Computed values

## N6NbTi5 in C2/m, #12
r2SCAN meta-GGA results
energy above hull: 33 meV/atom
cohesive energy: 6.69 eV/atom
states at Fermi level: 0.43 per eV per atom
unenhanced Sommerfeld coefficient: 12.2 mJ/(mol K²)
density: 5.94 g/cm³

## C5HfMo2Si2 in R3m, #160
PBEsol+DMFT results
electronic heat capacity coefficient γ: 6.83 mJ/(mol K²)

## corundum-type O3V2 in R-3c, #167
PBEsol+DMFT results
electronic heat capacity coefficient γ: 78.35 mJ/(mol K²)

## Al13Mg16 in Cm, #8
r2SCAN meta-GGA results
energy above hull: 5 meV/atom
cohesive energy: 2.57 eV/atom
states at Fermi level: 0.34 per eV per atom
unenhanced Sommerfeld coefficient: 22.9 mJ/(mol K²)
density: 2.17 g/cm³

## vasilite (Pd16S7)
r2SCAN meta-GGA results
vibrational entropy (50 K): 99 J/(mol K)
vibrational entropy (100 K): 285 J/(mol K)
vibrational entropy (200 K): 582 J/(mol K)
vibrational entropy (298 K): 787 J/(mol K)
vibrational entropy (600 K): 1173 J/(mol K)
vibrational entropy (1000 K): 1460 J/(mol K)

## A15 SnZr3 in Pm-3n, #223
PET-OMAD-S (machine-learned potential) results
lowest optical phonon at the zone centre (negative if imaginary): 81.39 cm⁻¹
mean linear thermal expansion coefficient at 300 K: 11.25 10⁻⁶/K
mean Grüneisen parameter at 300 K: 1.714
heat capacity at constant pressure at 300 K: 98.60 J/(mol K)
entropy at 298.15 K: 160.68 J/(mol K)

## AgGaAl in C2/m
r2SCAN meta-GGA results
energy above hull: 64 meV/atom
cohesive energy: 3.06 eV/atom
states at Fermi level: 0.27 per eV per atom
unenhanced Sommerfeld coefficient: 1.92 mJ/(mol K²)
density: 6.54 g/cm³

## amorphous Te56S20Ag15Ge9
r2SCAN+rVV10 results
remark: a learned potential made the glass
vibrational entropy at 300 K: 5.50 k_B per atom
zero-point energy: 22.8 meV/atom

## FeMgO7P2 in P-1, #2
r2SCAN+U results
vibrational entropy (50 K): 9 J/(mol K)
vibrational entropy (100 K): 38 J/(mol K)
vibrational entropy (200 K): 109 J/(mol K)
vibrational entropy (298 K): 172 J/(mol K)
vibrational entropy (600 K): 318 J/(mol K)
vibrational entropy (1000 K): 444 J/(mol K)

## CrCu2O24P6Ti3 in P1, #1
r2SCAN+U results
energy above hull: 14 meV/atom
states at Fermi level: 0.30 per eV per atom
unenhanced Sommerfeld coefficient: 25.2 mJ/(mol K²)
density: 3.39 g/cm³

## C3F2Nd6 in C2/m, #12, element: F
r2SCAN, harmonic, at constant volume results
harmonic heat capacity at 298 K by r2SCAN: 249 J/(mol K)

## CaNi3 in R-3m
PBEsol+DMFT results
electronic heat capacity coefficient γ: 25.332 mJ/(mol K²)
measured: Sommerfeld coefficient = 36.28 mJ/(mol K²) (with spin fluctuations fitted by a separate term, at a low temperature, by heat-pulse relaxation calorimetry, on a single crystal)

## Bi2O2Se in I4/mmm, #139
r2SCAN meta-GGA results
isochoric heat capacity (50 K): 46.5 J/(mol K)
isochoric heat capacity (100 K): 73.5 J/(mol K)
isochoric heat capacity (200 K): 101.0 J/(mol K)
isochoric heat capacity (298 K): 112.0 J/(mol K)
isochoric heat capacity (600 K): 121.5 J/(mol K)
isochoric heat capacity (1000 K): 123.5 J/(mol K)

## TiTaV2O6 in P1
r2SCAN+U results
vibrational entropy (50 K): 7 J/(mol K)
vibrational entropy (100 K): 34 J/(mol K)
vibrational entropy (200 K): 108 J/(mol K)
vibrational entropy (298 K): 176 J/(mol K)
vibrational entropy (600 K): 326 J/(mol K)
vibrational entropy (1000 K): 447 J/(mol K)

## CoMg2NiSb2 in Ibam, #72
PBEsol+DMFT results
electronic heat capacity coefficient γ: 26.040 mJ/(mol K²)

## Co5Ge4Y2 in Fmmm, #69
r2SCAN meta-GGA results
energy above hull: 139 meV/atom
cohesive energy: 4.68 eV/atom
states at Fermi level: 0.41 per eV per atom
unenhanced Sommerfeld coefficient: 10.7 mJ/(mol K²)
density: 7.33 g/cm³

## O5Pb2Te in C2/c, #15
r2SCAN meta-GGA results
isochoric heat capacity (50 K): 48.0 J/(mol K)
isochoric heat capacity (100 K): 84.8 J/(mol K)
isochoric heat capacity (200 K): 135.2 J/(mol K)
isochoric heat capacity (298 K): 161.6 J/(mol K)
isochoric heat capacity (600 K): 188.0 J/(mol K)
isochoric heat capacity (1000 K): 195.2 J/(mol K)

## O6Ti2W in C2/m, #12
r2SCAN+U results
vibrational entropy (50 K): 7.2 J/(mol K)
vibrational entropy (100 K): 30.6 J/(mol K)
vibrational entropy (200 K): 92.7 J/(mol K)
vibrational entropy (298 K): 153.0 J/(mol K)
vibrational entropy (600 K): 286.2 J/(mol K)
vibrational entropy (1000 K): 395.1 J/(mol K)

## CoGa5Hf in P4/mmm, #123
PBEsol+DMFT at 600 K with a fixed double counting results
magnetic ions' share of the states at the poorer edge of the gap by DMFT, taken as 0 if there is no gap or a wide band sets it: 0.00 %
electronic heat capacity coefficient by DMFT: 6.09 mJ/(mol K²)

## Cd4NaPd3Tl in P6/mmm, #191, element: Na
a learned potential, harmonic, at constant volume, without any electrons' part, on a structure that the potential relaxed and DFT didn't results
harmonic heat capacity at 298 K by a learned potential: 218.7 J/(mol K)

## α-MoO4Zn
r2SCAN meta-GGA results
vibrational entropy (50 K): 12.6 J/(mol K)
vibrational entropy (100 K): 40.2 J/(mol K)
vibrational entropy (200 K): 93.0 J/(mol K)
vibrational entropy (298 K): 134.4 J/(mol K)
vibrational entropy (600 K): 222.6 J/(mol K)
vibrational entropy (1000 K): 294.6 J/(mol K)
measured: standard entropy = 133.72 J/(mol K)

## In2PtRh in P4/mmm, #123
r2SCAN meta-GGA results
energy above hull: 75 meV/atom
cohesive energy: 4.47 eV/atom
states at Fermi level: 0.34 per eV per atom
unenhanced Sommerfeld coefficient: 3.20 mJ/(mol K²)
density: 12.86 g/cm³
formation energy with spin-orbit coupling: -0.476 eV/atom

## Mo2Nb2V in R-3m, #166
r2SCAN meta-GGA results
energy above hull: 46 meV/atom
cohesive energy: 5.83 eV/atom
states at Fermi level: 0.71 per eV per atom
unenhanced Sommerfeld coefficient: 8.35 mJ/(mol K²)
density: 8.90 g/cm³

## Au2In9Y3 in Immm, #71
r2SCAN meta-GGA results
energy above hull: 100 meV/atom
cohesive energy: 3.37 eV/atom
states at Fermi level: 0.30 per eV per atom
unenhanced Sommerfeld coefficient: 9.9 mJ/(mol K²)
density: 8.35 g/cm³
formation energy with spin-orbit coupling: -0.463 eV/atom

## PtCo5Al6 in Cmmm, at 8 GPa
PBEsol+DMFT results
electronic heat capacity coefficient γ: 34.24 mJ/(mol K²)

## O12PtY6 in R-3, #148
r2SCAN meta-GGA results
isochoric heat capacity (50 K): 53 J/(mol K)
isochoric heat capacity (100 K): 158 J/(mol K)
isochoric heat capacity (200 K): 308 J/(mol K)
isochoric heat capacity (298 K): 380 J/(mol K)
isochoric heat capacity (600 K): 446 J/(mol K)
isochoric heat capacity (1000 K): 464 J/(mol K)

## Co6PdPt5 in Immm, #71, (001)-plane biaxial strain: +0.8%
PBEsol+DMFT results
electronic heat capacity coefficient γ: 261.4 mJ/(mol K²)

## Cu4NiPt3 in Immm, #71
r2SCAN meta-GGA results
energy above hull: 31 meV/atom
cohesive energy: 4.79 eV/atom
states at Fermi level: 0.57 per eV per atom
unenhanced Sommerfeld coefficient: 10.72 mJ/(mol K²)
density: 14.4 g/cm³
formation energy with spin-orbit coupling: -0.118 eV/atom

## Cu3AlS4 in I-42m
PBEsol+DMFT results
electronic heat capacity coefficient γ: 15.784 mJ/(mol K²)

## LiCo6P4 in P-6m2
r2SCAN meta-GGA results
energy above hull: 0.0 meV/atom
cohesive energy: 4.51 eV/atom
states at Fermi level: 0.34 per eV per atom
unenhanced Sommerfeld coefficient: 8.8 mJ/(mol K²)
density: 6.67 g/cm³

## Ni4Pt3Zn in C2, #5
r2SCAN meta-GGA results
energy above hull: 90 meV/atom
cohesive energy: 4.79 eV/atom
states at Fermi level: 0.99 per eV per atom
unenhanced Sommerfeld coefficient: 18.64 mJ/(mol K²)
density: 14.31 g/cm³
formation energy with spin-orbit coupling: -0.139 eV/atom

## TiZn7 in Fm-3m
r2SCAN meta-GGA results
energy above hull: 71 meV/atom
cohesive energy: 1.93 eV/atom
states at Fermi level: 0.55 per eV per atom
unenhanced Sommerfeld coefficient: 10.40 mJ/(mol K²)
density: 7.17 g/cm³